Computed values

Crystal & Symmetry & Case & experiment & Functional & Average volume per atom [Å^3/atom] \\
\hline
CaMgMo3O8 & P63mc, #186 & - & - & r2SCAN meta-GGA & 12 \\
SnP & I4mm, #107 & - & - & r2SCAN meta-GGA & 22 \\
vacancy-ordered double perovskite Cs2TiCl6 & - & -0.8% biaxial strain parallel to (001) & unstrained Cs2TiCl6 (Fm-3m): volume 29.64 Å³/atom (diffraction) & r2SCAN meta-GGA & 30 \\
FrFeF3 & C2/c, #15 & - & - & HSE06 hybrid DFT & 20 \\
NbTiCN & P3m1, #156 & - & - & AM05 & 11 \\
K2PdCl4 & P4/mmm, #123 & - & volume 28.77 Å³/atom (diffraction) & HSEsol & 29 \\
LiRuPtGe & Pnma, #62 & - & - & DFT (PBEsol) & 13 \\
rock-salt BaO & Fm-3m & at 6 GPa & - & PET-OMAD-S (machine-learned potential) & 19 \\
LiZnP & F-43m & - & volume 16.08 Å³/atom (diffraction) & r2SCAN meta-GGA & 15 \\
HfTiC2 & P4/nmm & - & - & DFT (PBEsol) & 11 \\
ScTiNiB6 & Pmma, #51 & - & - & r2SCAN meta-GGA & 9 \\
LaAgSb2 & P4/nmm, #129 & - & - & PET-OMAD-S (machine-learned potential) & 25 \\
zinc blende BAs & - & - & volume 13.63 Å³/atom (diffraction) & DFT (PBE) & 14 \\
NbFeSb & F-43m & - & - & DFT (PBEsol) & 17 \\
BaCuP & P-6m2, #187 & - & - & r²SCAN+rVV10 & 23 \\
B2 HoMg & - & - & volume 26.79 Å³/atom (diffraction) & r2SCAN meta-GGA & 27 \\